DFT results

## Ce5PaN6 in No. 12
DFT (r2SCAN) results
cell volume per atom: 16.3 Å³/atom

## alpha-Zn2V2O7 in No. 15
r2SCAN+D4 results
cell volume per atom: 12.9 Å³/atom
observed: Zn2V2O7 (C2/m): volume = 12.71 Å³/atom (diffraction)